The element Si has an ionization energy of 787 kJ/mol.

In the gas phase, Os has an ionization energy of 814 kJ/mol as a free atom.

In the gas phase, Ni has an ionization energy of 737 kJ/mol as a free atom.

The ionization energy of Tb is 566 kJ/mol.

The ionization energy of Bk is 598 kJ/mol.

What is the ionization energy of Cl? It is 1251 kJ/mol.